## tetragonal CsNaCdSe2 in I-4m2, #119
HSE06 hybrid DFT results
theoretical E_g (direct): 2.24 eV
theoretical fundamental gap including spin–orbit effects: 2.17 eV

## SrLaRh2Al4 in Amm2
r2SCAN meta-GGA results
bulk resistivity times mean free path along the axis where the product is largest: 24.6 ×10⁻¹⁶ Ω m²

## hexagonal YPdP in P6_3/mmc, #194, (0001) biaxial strain, ε = +3%
DFT-LDA results
remark: doubtful: the average over energy may be far from the value at the Fermi level itself, and can even change the other way
electronic density of states near the Fermi level (within about 0.2 eV): 0.367 states/eV per atom

## trigonal Ba5Ta4O15 in P-3m1, #164, C incorporated on the O sublattice, site multiplicity 3, Wyckoff letter e, coordinates 0.5 0 0
HSE06 hybrid DFT results
remark: further charges may be stable
(4+/2+) thermodynamic transition level above the valence band edge: 2.11 eV
(4+/2+) thermodynamic transition level below the conduction band edge: 2.42 eV
(2+/0) thermodynamic transition level above the valence band edge: 2.27 eV
(2+/0) thermodynamic transition level below the conduction band edge: 2.26 eV
(0/2−) thermodynamic transition level above the valence band edge: 2.62 eV
(0/2−) thermodynamic transition level below the conduction band edge: 1.90 eV

## trigonal ZrTaSe2Te2 in P-3m1, #164, at 1.5 GPa
HSE06+D3(BJ) results
mean atomic volume: 23 Å^3/atom

## hexagonal BaPtTe in P-6m2, #187
HSE06 hybrid DFT results
theoretical energy band gap: 0.0 eV

## monoclinic Cu2HgTiSSe3 in Cm, #8
DFT (PBEsol) results
lowest optical-branch frequency at the BZ center (negative for an imaginary mode): 33.45 1/cm

## monoclinic HgCdP4 in P2_1/c, #14
r²SCAN+rVV10 results
mean atomic volume: 23 Å^3/atom

## monoclinic InRuO4 in P2_1/c, #14
r2SCAN meta-GGA results
dE_g/dP: -3.6 meV/GPa
theoretical band gap volume deformation potential: 0.69 eV
theoretical direct-gap volume deformation potential a_V: 0.42 eV
logarithmic volume derivative of the magnetic moment: 0.59
bulk modulus (K): 195 GPa

## monoclinic In5AlAs3Sb3 in Pm, #6, neutral As monovacancy (site 1 of 3), 24-atom cell, chemical potentials of the pure elements
rMS-RPBEl results
remark: doubtful: it includes the strain energy of another functional's geometry
defect formation enthalpy ΔH_f: 2.0 eV

## Pd5Sn in R32
HSE06 hybrid DFT results
remark: without LO-TO splitting
highest optical phonon frequency at Γ: 202 1/cm

## tetragonal Be4Te3Se in P-4m2, #115, Te self-interstitial
r²SCAN with HSE06 band edges results
remark: further charges may be stable
unpaired-spin count for q = +1: 1
unpaired-spin count for q = 0: 0.00
unpaired-spin count for q = -2: 0.00

## tetragonal HfTi4Ni in P4/mmm, #123
r2SCAN meta-GGA results
D(E_F) with spin-orbit interaction: 1.06 per eV per atom
cohesive energy with SOC: 4.95 eV atom⁻¹

## rhombohedral CaPb2I6 in R-3m, #166
r²SCAN+rVV10 results
dE_g/dP: -111 meV/GPa
theoretical band gap volume deformation potential: 1.54 eV
theoretical direct-gap volume deformation potential a_V: 1.54 eV
bulk modulus (K): 13.9 GPa

## AuNi2Zn in I-4m2
DFT (PBEsol) results
electronic density of states near the Fermi level (within about 0.2 eV): 1.054 states/eV per atom
average v_F: 2.428 10⁵ m/s
G_VRH: 56.34 GPa
polycrystalline Young's modulus (Hill): 153.6 GPa
stiffness matrix element C11: 228.7 GPa
stiffness matrix element C12: 164.5 GPa

## hexagonal LaSeF (lanthanum fluoride selenide) in P6_3/mmc, #194, small electron polaron
r2SCAN meta-GGA results
remark: no self-trapped carrier was found
E_trap: 0.00 eV

## trigonal WMoS4(0001) slab in P-3m1, #164, S-terminated, with Mo, S, S and W beneath
r²SCAN+rVV10 results
perpendicular relaxation of the outermost sulfur atoms away from the slab's central plane: 0.00 angstrom

## tetragonal Co5Al4Si in P4/mmm, #123
r2SCAN meta-GGA results
cobalt 3d density of states at the Fermi energy per eV per cobalt atom: 0.43
aluminum 3p density of states at the Fermi energy per eV per aluminum atom: 0.13
silicon 3p density of states at the Fermi energy per eV per silicon atom: 0.13

## tetragonal BaMn4FeGe2Sb in P4/mmm, #123
r2SCAN meta-GGA results
modulus of rigidity (G): 37 GPa
elastic modulus (E): 93 GPa

## B20 cobalt monogermanide in P2_13, #198, (111) biaxial strain, ε = +0.75%
HSE06 hybrid DFT results
theoretical energy band gap: 0.0 eV
experiment: unstrained CoGe (P213): band gap = 0 eV (metallic, no gap)

## monoclinic CsPb(CO3)2 in C2/c, #15
r2SCAN meta-GGA results
lead 6s density of states at the Fermi energy per eV per lead atom: 0.56
lead 6p density of states at the Fermi energy per eV per lead atom: 0.026
carbon 2p density of states at the Fermi energy per eV per carbon atom: 0.014
oxygen 2p density of states at the Fermi energy per eV per oxygen atom: 0.28

## trigonal Na2PdC2 in P-3m1, #164, -3.6% [0001] uniaxial strain
rMGGAC results
theoretical min. direct gap: 0.867 eV
experiment: unstrained Na2PdC2 (P-3m1): smallest direct gap = 2.09 eV (powder, diffuse reflectance)

## monoclinic BaSn3Ge in Cm, #8
r2SCAN meta-GGA results
Ge NQCC (absolute value): 23.2 MHz
highest-frequency Ge NQR line: 3.54 MHz

## monoclinic Ga2SeTe2 in Cm, #8, Cd incorporated on the Ga sublattice (next to 1 Se and 3 Te), 1 in every 12 substituted
DFT (PBEsol) results
electronic density of states near the Fermi level (within about 0.4 eV): 0.126 states/eV per atom